DFT results

When cubic MgHfNi2 (Fm-3m) is calculated with r²SCAN, the unscreened Drude plasma energy is 5.84 eV, the first (lowest) plasmon energy is 14.46 eV, the solar absorptivity of the opaque material is 39 %, the daylight transmittance of a 10 nm film is 39 % and the average imaginary part of the interband relative permittivity (800–2500 nm) is 21. We ran r²SCAN on cubic CaMg5 (F-43m) and found that its smallest magnesium–magnesium separation d_min is 3.01 Å and its shortest Ca–Mg bond length is 3.53 Å. We ran r2SCAN+rVV10 on corundum-structured indium oxide (01−12) with a silver(111) overlayer and found that its separation between the metal and substrate slabs is 2.21 Å. When orthorhombic Pr4Mg5Ge6 (Cmc21) is calculated with r²SCAN, the volume per atom is 23.9 A^3/atom. We ran r²SCAN on orthorhombic Ti3Mn2Al3 (Immm) and found that its shortest Mn–Al bond length is 2.66 Å, its shortest Ti–Mn bond length is 2.68 Å and its shortest Ti–Al bond length is 2.81 Å. When cubic potassium antimonide is calculated with r2SCAN+rVV10, the smallest potassium–potassium separation d_min is 3.63 Å and the shortest K–Sb bond length is 3.63 Å. We ran r²SCAN on tetragonal NbAuAl2 (P4/mmm) (remark: with spin-orbit coupling) and found that its signed distance to the hull of all other phases (positive above) is 41 meV atom⁻¹. We ran r²SCAN on monoclinic U2TiC2 (C2/m) and found that its volume per atom is 13.7 A^3/atom. When cubic Mg16InAl12 (I-43m) is calculated with r²SCAN, the imaginary part of the interband dielectric function at 3 eV is 6.2 and the imaginary part of the interband dielectric function at 5 eV is 1.1. When rhombohedral Cd3HgSb4As3P (R3m) is calculated with rSCAN, the D(E) averaged from about 0.4 eV below to about 0.4 eV above EF is 0.372 states/eV per atom. We ran optB88-vdW on AuAg2Zn (P4/mmm) (on the lattice of AuCu2Zn) and found that its min. optical phonon freq. at Γ (imag. as negative) is 130.0 1/cm. We ran rev-vdW-DF2 on hexagonal mercury(II) oxide (ε_biax = -0.75% in the (10-10) plane) and found that its volume per atom is 16.5 A^3/atom. In experiments on unstrained HgO (Imm2), the volume is 16.13 Å³/atom (diffraction). We ran r²SCAN on BiAsO4 (I41/a) (-1% biaxial strain in the (110) plane) and found that its static εr is 30.7. When monoclinic Ca2ZrTiO6 (C2/m) is calculated with PBEsol, the min. optical phonon freq. at Γ (imag. as negative) is 59.25 1/cm, the average ε∞ is 5.359 and the isotropically averaged refractive index n(λ → ∞) is 2.315. We ran r²SCAN on tetragonal Fe8Ir (I4/mmm) and found that its L* value is 78, its redness (a*) is 0.00, its b* is 3 and its CIELAB chroma is 3. When rhombohedral silicon arsenide (R3m) is calculated with r2SCAN+rVV10, the ΔHf is -0.10 eV atom⁻¹. When orthorhombic HfZr2N (C2221) is calculated with r²SCAN, the Wulff-averaged surface energy is 2.06 J/m², the Wulff shape flatness is 1.02, the crystal elongation from the Wulff construction is 1.1, the sphericity of the equilibrium crystal shape is 0.96 and the E_form (5 nm NP) is -0.752 eV atom⁻¹. When rhombohedral CdZn6Te7 (R3m) is calculated with PBEsol, the volume per atom is 28.8 A^3/atom. We ran r2SCAN+rVV10 on monoclinic K3PmY2Se6 (C2/m) and found that its ΔHf is -2.05 eV atom⁻¹. When yttrium phosphate (100) covered by calcium sulfate (001), fit 2 is calculated with r2SCAN+rVV10, the work per unit area to separate the interface into two free surfaces is 0.764 J/m², the d_min (film–substrate) is 2.35 Å and the interface dipole (ID) is 0.119 eV. When tetragonal CrNi6In (P4/mmm) is calculated with r²SCAN, the N(EF) is 0.99 per eV per atom. When monoclinic Na3Bi2PuTe6 (C2/m) is calculated with r2SCAN+rVV10, the energy above the convex hull is 3 meV atom⁻¹, the cohesive energy (E_coh) is 3.15 eV atom⁻¹, the crystal density is 6.39 g/cm^3 and the ΔEf with SOC is -0.827 eV atom⁻¹. We ran HSEsol on hexagonal diiron phosphide (P-62m) and found that its ΔHf is -0.28 eV atom⁻¹. When it is measured, the formation enthalpy is -160.2 kJ/mol (298 K). We ran r2SCAN with HSE06 band edges on a trimolybdenum silicide contact on silicon(111), with Pt segregation (remark: this method failed its lab check) and found that its Ec − EF at the interface is 0.61 eV and its EF − Ev at the interface is 0.51 eV. When CdH3SI3 (Pm) is calculated with r2SCAN+rVV10, the electron effective mass along the b axis is 0.22 m_0, the me* (7° from [001]) is 0.32 m_0 and the mn* at 7° to the bc-plane normal is 0.44 m_0. When Sr2Pd4Ga3Sb (P-4m2) is calculated with r²SCAN, the unscreened Drude plasma energy is 4.33 eV, the minimum Drude plasma frequency over polarization directions is 2.74 eV, the first (lowest) plasmon energy is 12.27 eV, the negative of the ratio of the real to the imaginary part of the permittivity at 633 nm is 1.1, the solar absorptivity of the opaque material is 32 % and the daylight transmittance of a 10 nm film is 39 %. We ran r2SCAN+rVV10 with HSE06 band edges on Mg vacancy in Mg3CdTe4 (P-43m) (remark: further charges may be stable) and found that its 300 K emission peak width (FWHM) for capture of a CBM electron by the -1 charge state is 0.37 eV. We ran r²SCAN on rhombohedral HoRh3Ge7 (R-3c) and found that its width of the hyperbolic energy window is 0.00 eV, its chroma in the L*a*b* color space is 1, its color coordinate L* is 77, its a* is 0.00, its b* (yellowness/blueness) is -1 and its minimum principal-axis plasma energy ħω_p,min is 1.77 eV. We ran r²SCAN on monoclinic SrCuPuO5 (C2/c) and found that its shortest Cu–O bond length is 1.90 Å, its shortest Pu–O bond length is 1.93 Å and its shortest Sr–O bond length is 2.45 Å. When tetragonal SrLaS2F (P4/nmm) is calculated with r²SCAN, the mean Sr on-site force constant is 94 N/m, the mean La on-site force constant is 130 N/m, the mean S on-site force constant is 82 N/m and the mean F on-site force constant is 76 N/m. When RhPtSi (F-43m) is calculated with r²SCAN, the mean Bader basin volume V_Bader of Rh is 16.4 Å^3, the mean Bader basin volume V_Bader of Pt is 19.9 Å^3 and the mean Bader basin volume V_Bader of Si is 8.0 Å^3. We ran r²SCAN on orthorhombic Ti2ZnB2 (Cmmm) and found that its volume per atom is 11.1 A^3/atom.